Computed values

formula	symmetry	case	theory	remark	result	expt.
HfSiC2	P3m1	-0.8% biaxial strain in the (0001) plane	DFT-PBEsol	doubtful	directional harmonic mean hole mass ⟨1/mh*⟩⁻¹ 0.670 m_0	-
HfSnO₄	Pmc2₁	lattice parameters set to HfTiO₄ values	DFT-PBEsol	doubtful	directional harmonic mean hole mass ⟨1/mh*⟩⁻¹ 5.359 m_0	-
rock-salt barium telluride	Fm3̄m	-	revPBE	-	directional harmonic mean hole mass ⟨1/mh*⟩⁻¹ 0.288 m_0	-
MgGeN2	R-3m	+3% biaxial strain in the (0001) plane	DFT-PBEsol	-	directional harmonic mean hole mass ⟨1/mh*⟩⁻¹ 0.527 m_0; arithmetic mean of the Voigt and Reuss shear moduli 120.8 GPa; isotropic Young's modulus in the Voigt–Reuss–Hill (VRH) scheme 287.8 GPa; elastic stiffness coefficient c11 347.1 GPa; elastic stiffness coefficient c12 84.46 GPa	-
aluminum arsenide (AlAs)	-	-	DFT-PBE	-	directional harmonic mean hole mass ⟨1/mh*⟩⁻¹ 0.226 m_0	-
Hf₃GeSi₂N₈	Pm	-	GLLB-SC	doubtful	directional harmonic mean hole mass ⟨1/mh*⟩⁻¹ 2.822 m_0	-
MoTe₄Br	P1̄	-	r2SCAN+rVV10	doubtful	directional harmonic mean hole mass ⟨1/mh*⟩⁻¹ 0.834 m_0	-
antifluorite lithium sulfide	-	under biaxial strain of +2.4% in the (111) plane	DFT-PBEsol	-	directional harmonic mean hole mass ⟨1/mh*⟩⁻¹ 0.722 m_0; arithmetic mean of the Voigt and Reuss shear moduli 31.43 GPa; isotropic Young's modulus in the Voigt–Reuss–Hill (VRH) scheme 73.13 GPa; energy difference ΔE with respect to the unstrained lattice 5.042 meV atom⁻¹; average in-plane stress (σxx + σyy)/2 (tensile > 0) 2.135 GPa	-
wurtzite AlN	P63mc	+1% biaxial strain in the (10-10) plane	PBE+D4	-	directional harmonic mean hole mass ⟨1/mh*⟩⁻¹ 0.665 m_0; energy difference ΔE with respect to the unstrained lattice 2.515 meV atom⁻¹; average in-plane stress (σxx + σyy)/2 (tensile > 0) 3.966 GPa	-
copper scandium oxide (CuScO₂)	R3̄m	lattice parameters set to CuInO₂ values	WC	doubtful	directional harmonic mean hole mass ⟨1/mh*⟩⁻¹ 1.047 m_0	-
hexagonal lanthanum oxysulfide	-	+4.5% (0001) biaxial strain, out-of-plane dimension fixed	DFT-PBEsol	-	directional harmonic mean hole mass ⟨1/mh*⟩⁻¹ 1.887 m_0; energy difference ΔE with respect to the unstrained lattice 52.36 meV atom⁻¹; average in-plane stress (σxx + σyy)/2 (tensile > 0) 8.733 GPa	-
GST124 (GeSb₂Te₄)	-	sheet	DFT (LDA)	-	directional harmonic mean hole mass ⟨1/mh*⟩⁻¹ 0.214 m_0	-
CdZn2S3	P3m1	-	DFT-PBEsol	-	directional harmonic mean hole mass ⟨1/mh*⟩⁻¹ 0.383 m_0	-
fluorite cadmium fluoride	Fm3̄m	-	DFT-PBEsol	-	directional harmonic mean hole mass ⟨1/mh*⟩⁻¹ 2.744 m_0; arithmetic mean of the Voigt and Reuss shear moduli 31.65 GPa; isotropic Young's modulus in the Voigt–Reuss–Hill (VRH) scheme 86.63 GPa; elastic stiffness coefficient c11 182.1 GPa; elastic stiffness coefficient c12 73.40 GPa	shear modulus = 33 GPa, C11 = 184 GPa (fluorite, single crystal, 295 K), C12 = 66.74 GPa (fluorite, single crystal, 300 K, ultrasonic)
Li₄Zn₄AsP₃	P4̄3m	-	DFT-PBE	-	directional harmonic mean hole mass ⟨1/mh*⟩⁻¹ 0.195 m_0; arithmetic mean of the Voigt and Reuss shear moduli 48.06 GPa; isotropic Young's modulus in the Voigt–Reuss–Hill (VRH) scheme 114.3 GPa; highest Γ-point phonon frequency of the simulation cell 387.0 cm⁻¹; LiZnP–LiZnAs mixing energy (F4̄3m endmembers as reference) 4.035 meV atom⁻¹; polycrystalline Poisson's ratio ν (Hill average) 0.189	-
Ba₂Sb₂O₅	P2₁/c	under biaxial strain of -1% in the (001) plane	DFT-r2SCAN	doubtful	directional harmonic mean hole mass ⟨1/mh*⟩⁻¹ 1.198 m_0	-
indium phosphide (InP)	-	under biaxial strain of -0.75% in the (001) plane	GLLB-SC	-	directional harmonic mean hole mass ⟨1/mh*⟩⁻¹ 0.182 m_0	unstrained InP (zincblende, F-43m): hole mass = 0.6 m_e
magnesium sulfate (MgSO₄)	I4̄	-	TPSS	doubtful	directional harmonic mean hole mass ⟨1/mh*⟩⁻¹ 7.694 m_0	-
defect chalcopyrite CdGa2S4	I-4	at 3 GPa	DFT (LDA)	-	directional harmonic mean hole mass ⟨1/mh*⟩⁻¹ 0.378 m_0	CdGa2S4 (I-4) at ambient pressure: hole mass = 0.59 m_e (single crystal, 10 K, analysis of measured exciton spectra)
CsLuS2	R-3m	-	DFT-r2SCAN	-	directional harmonic mean hole mass ⟨1/mh*⟩⁻¹ 0.543 m_0	-
hexagonal sodium antimonide	-	-	DFT-PBE	-	directional harmonic mean hole mass ⟨1/mh*⟩⁻¹ 0.194 m_0	-
InB₃N₄	P4̄3m	under biaxial strain of +1.5% in the (001) plane	DFT-PBEsol	-	directional harmonic mean hole mass ⟨1/mh*⟩⁻¹ 1.068 m_0; arithmetic mean of the Voigt and Reuss shear moduli 144.3 GPa; isotropic Young's modulus in the Voigt–Reuss–Hill (VRH) scheme 365.1 GPa; energy difference ΔE with respect to the unstrained lattice 5.098 meV atom⁻¹; average in-plane stress (σxx + σyy)/2 (tensile > 0) 7.028 GPa	-
ordered Mg₀.₅Zn₀.₅O	P4̄m2	under biaxial strain of +0.8% in the (100) plane	DFT-PBEsol	-	directional harmonic mean hole mass ⟨1/mh*⟩⁻¹ 0.798 m_0; arithmetic mean of the Voigt and Reuss shear moduli 42.69 GPa; isotropic Young's modulus in the Voigt–Reuss–Hill (VRH) scheme 115.3 GPa; energy difference ΔE with respect to the unstrained lattice 0.780 meV atom⁻¹; average in-plane stress (σxx + σyy)/2 (tensile > 0) 1.677 GPa	-
CaBe₂P₂	P3̄m1	-	DFT-PBE	-	directional harmonic mean hole mass ⟨1/mh*⟩⁻¹ 0.269 m_0	-